[r2SCAN+rVV10] CsEr2Ag3Te5 (Cmcm): volume = 30.5 Å3/atom; vs experiment: volume = 30.75 Å³/atom (293 K, diffraction)
[r2SCAN+rVV10] (001)-oriented ordered CuAlTe1.5S0.5 surface (C2), outermost layer Cu, subsurface Te, from the bulk band edges: surface electron affinity χ = 3.52 eV
[r²SCAN] tau-boride Ta2Ni21B6: small-sphere absorption in water over the 400–700 nm range = 14 μm²/μm³, small-sphere absorption in water over the 700–1350 nm range = 5.0 μm²/μm³
[HSE06 with spin–orbit coupling] orthorhombic antimony trisulfide, valence-band holes: thermopower S with 1e+18 carriers/cm³ at 900 K = 722 μV/K, thermopower S with 1e+19 carriers/cm³ at 900 K = 525 μV/K, thermopower S with 1e+20 carriers/cm³ at 900 K = 332 μV/K, thermopower S with 1e+21 carriers/cm³ at 900 K = 164 μV/K